r2SCAN+rVV10 predicts that amorphous Hf58Sr42 oxynitride with 35% N (remark: a learned potential made the glass) has a Cahill-Pohl minimum thermal conductivity at 300 K of 0.73 W/(m K), a Cahill-Pohl minimum thermal conductivity at high temperature of 0.79 W/(m K), a longitudinal speed of sound of 4.36 km/s and a transverse speed of sound of 2.27 km/s.
r2SCAN with HSE06 band edges predicts that neodymium at the calcium position (NdCa) in monoclinic CaIn2F8 (C2/m, #12) (Δμ at the growth limit of lowest defect ΔH_f) has a formation energy with Fermi level at valence band top (charge +1) of -4.66 eV, a formation energy with Fermi level at valence band top (charge 0) of 1.11 eV and a formation energy with Fermi level at valence band top (charge -1) of 7.13 eV.
r²SCAN predicts that monoclinic Cu8GeSe6 (Cc, #9) has an energy of formation of -0.16 eV per atom. Experimentally, Cu8GeSe6 (P63cm) has a formation enthalpy of -321.4 kJ/mol (EMF with Cu4RbCl3I2 solid electrolyte).
r2SCAN+rVV10 gives K2ErBiTe4 (P2/m) (remark: 4f levels left out) an energy above hull of 4 meV/atom, a density of 5.66 g/cm³ and a formation energy with spin-orbit coupling of -1.143 eV/atom.
SCAN gives monoclinic CsRbAu2Te2Se4 (C2, #5) (uniaxial strain ∥ [100]: +1%, transverse dimensions constant) a calculated smallest direct gap of 1.462 eV.
r2SCAN shifted to the HSE06 gap gives rhombohedral K3La3PtO8 (R-3m, #166) a refractive index at 589 nm (across c) of 2.02 and a refractive index at 589 nm (along c) of 1.84.
r2SCAN with HSE06 band edges predicts that the sulfur vacancy (VS) in tetragonal CuMg2InS4 (I-42m, #121) (Δμ at the growth limit of lowest defect ΔH_f) has a formation energy with Fermi level in mid gap of 2.00 eV.
r²SCAN predicts that W2Ru3Ni (Cm) (-2.4% biaxial strain in the (100) plane) has a lattice constant a of 9.146 Å, a lattice constant b of 2.656 Å, a lattice constant c of 7.376 Å, a density of 14.71 g/cm³, a mean distance to the nearest neighbour of 2.604 Å and a shortest distance from Ni to its first shell of neighbours of 2.571 Å.
r²SCAN gives TlSrVO4 (P212121) a distance to the next valence band of 0.03 eV.
r2SCAN+rVV10 gives trigonal ZnS2O6Cl2 (P-3, #147) a bulk over shear modulus of 1.26, a longitudinal sound speed of 3.30 km/s, a transverse sound speed of 2.05 km/s, a mean sound speed of 2.26 km/s, a Debye temperature of 257 K and a minimum lattice thermal conductivity of 0.60 W/(m K).
r2SCAN and r2SCAN+rVV10 predicts that (UO2)2(C2O4)(OH)2·2H2O (P-1) has an electronic permittivity of 3.01, an ionic permittivity of 3.38, a refractive index of 1.73, a birefringence of 0.223, a reflectance below the gap of 0.072 and an electronic polarisability of 24.0 Å³ per formula unit.
BLYP predicts that ScPdCuSn (F-43m) has a lowest optical phonon at the zone centre (negative if imaginary) of 80.43 cm⁻¹.
r²SCAN predicts that monoclinic LiCaMoO4Cl (P2_1/m, #11) has a quadrupole coupling size (Ca) of 2.32 MHz, a highest NQR line (Ca) of 0.494 MHz, a field gradient Vzz (Mo) of -2.01 ×10²¹ V/m², a field gradient's asymmetry (Mo) of 0.66, a quadrupole coupling size (Mo) of 1.07 MHz and a highest NQR line (Mo) of 0.299 MHz.
r2SCAN+U gives a statistically disordered mixed crystal of Ni0.625Zn0.375WO4 (P2/c, #13) a mixing energy of 0.6 meV/atom, an interaction parameter of 0.014 eV per shared site, a density of 7.91 g/cm³ and a volume above Vegard's law of 0.0 %.
r2SCAN+rVV10 predicts that monoclinic K3LiZr2Te6 (C2/m, #12) has an energy of formation of -1.20 eV per atom.
PBEsol+SOC predicts that AgAuZn2 (Fm-3m) has a root mean square Fermi speed of 1.39 ×10⁶ m/s, a coupling weighted logarithmic mean phonon energy of 7.5 meV, a coupling weighted root mean square phonon energy of 11 meV, a lambda times mean square phonon energy of 54 meV², a phonon energy below which half of lambda lies of 7.3 meV and a highest phonon energy of 23 meV.
r²SCAN predicts that rhombohedral K7SrY2B15O30 (R32, #155) has a shear modulus of 16.6 GPa, a Young's modulus of 44.5 GPa, a Poisson ratio of 0.34, a density of 2.56 g/cm³, a hydrostatic bulk modulus of 46.1 GPa and a universal anisotropy index of 8.1.
r2SCAN with HSE06 band edges gives the lanthanum vacancy (VLa) in rhombohedral LaSb5O12 (R-3m, #166) (Δμ at the growth limit of lowest defect ΔH_f) (remark: further charges may be stable) a formation energy with Fermi level at valence band top (charge 0) of 8.07 eV, a formation energy with Fermi level at valence band top (charge -1) of 9.29 eV and a formation energy with Fermi level at valence band top (charge -3) of 10.00 eV.
PBEsol gives ScAg2In4 (P4/mmm) a lowest optical phonon at the zone centre (negative if imaginary) of 53.96 cm⁻¹, a resistivity from phonons at 300 K (in the basal plane) of 15.43 μΩ cm, a resistivity from phonons at 300 K (along c) of 18.46 μΩ cm, an electron-phonon coupling constant λ of 0.347 and an electrons' mean free path at 300 K of 10.57 nm.
N12 predicts that a neutral H interstitial in TlTaF6 (R-3) (32-atom cell) has a calculated widest gap near the Fermi level of 4.595 eV and a calculated gap between filled and empty levels of 0.000 eV.
r2SCAN+SOC gives tetragonal Sr3BN3 (P4/mmm, #123) (remark: The undoped crystal's own electrons and holes change the coefficient by 10 μV/K or more up to 10¹⁸ per cm³ at 900 K, and the second set's often at heavier doping and lower temperature too. Those values hang on the gap, and on giving electrons and holes the same relaxation time. r2SCAN usually makes a gap too narrow. HSE06 gives these bands a gap of 1.30 eV) a undoped Seebeck coefficient with scattering by density of states (600 K) of -708 μV/K and a undoped Seebeck coefficient with scattering by density of states (900 K) of -481 μV/K.
r²SCAN gives tetragonal Co5Ir4 (I4/mmm, #139) an interband ε2 (0.5 eV) of 133, an interband ε2 (0.75 eV) of 75, an interband ε2 (1 eV) of 57, an interband ε2 (1.25 eV) of 51, an interband ε2 (1.5 eV) of 39 and an interband ε2 (2 eV) of 30.
r²SCAN gives orthorhombic Zr6Co5Ru (Cmmm, #65) an energy of formation of -0.38 eV per atom.
r2SCAN+rVV10 predicts that monoclinic Sr3Ag2Br8 (C2/m, #12) has a distance to the next valence band of 0.10 eV.